Computed values

When GaPt$_{3}$Ca$_{2}$ (R$\bar{3}$m) is calculated with r2SCAN, the bulk elastic modulus is 127 GPa.
We ran r2SCAN shifted to the HSE06 gap on OsK$_{4}$O$_{4}$ (C2/m) and found that its long-wavelength limit of the optical refractive index n$_{∞}$ is 1.85, its ε$_{∞}$ is 3.42, its index of refraction n for 589 nm light is 1.92, its Δn (long-wavelength limit) is 0.203, its birefringence (λ = 589 nm) is 0.234 and its direct absorption onset at α = 1 μm⁻¹ is 2.24 eV.
When C$_{8}$H$_{10}$Br$_{2}$ (C2/c) is calculated with r2SCAN+rVV10, the convex hull distance ΔE$_{hull}$ is 158 meV atom⁻¹, the E$_{coh}$ per atom is 4.42 eV/atom and the ρ$_{calc}$ is 2.15 g/cc.
As measured, TeO3 (R-3c) at ambient pressure has a volume of 11.35 Å³/atom (diffraction). When TeO$_{3}$ (R$\bar{3}$c) (P = 2 GPa) is calculated with LDA, the volume per atom is 11 Å^3/atom.
We ran HSE06 + spin-orbit coupling on positive charge carriers (holes) in InSiTe$_{3}$ (P$\bar{3}$1m) and found that its Seebeck coefficient at 300 K and a carrier concentration of 1e+18 cm⁻³ is 374 μV/K, its Seebeck coefficient at 300 K and a carrier concentration of 1e+19 cm⁻³ is 195 μV/K, its Seebeck coefficient at 300 K and a carrier concentration of 1e+20 cm⁻³ is 107 μV/K and its Seebeck coefficient at 300 K and a carrier concentration of 1e+21 cm⁻³ is 66 μV/K.
When Sn$_{2}$BF$_{7}$ (Pnma) is calculated with r2SCAN+rVV10, the conduction-band effective mass is 0.84 mₑ.
When PtNi (I4$_{1}$/amd) is calculated with r2SCAN, the V$_{zz}$ at the Ni nucleus is -1.02 ×10²¹ V/m², the nickel electric field gradient (EFG) asymmetry parameter is 0.00, the size of the Ni NMR quadrupolar coupling C$_{Q}$ is 3.98 MHz and the highest Ni NQR frequency is 1.99 MHz.
We ran HSE06 on InPd$_{2}$Te (P$\bar{6}$m2) and found that its Debye temperature (elastic) is 223.9 K.